Within r²SCAN, rutile-type ZrO2 (No. 136) (biaxial ε∥ = +1%, (001) plane) is found to have a calculated min. direct gap of 4.071 eV. Measurements on unstrained ZrO2 (monoclinic, P21/c) find a smallest direct gap of 5.3 eV (electron energy loss spectroscopy).
GaAl4As2Sb3 (No. 119) (biaxial ε∥ = -0.5%, (001) plane) was studied in HSE06, where its calculated min. direct gap equals 1.646 eV, its E_strained − E_unstrained equals 0.462 meV per atom and its average in-plane normal stress (+ tensile, − compressive) equals -0.501 GPa.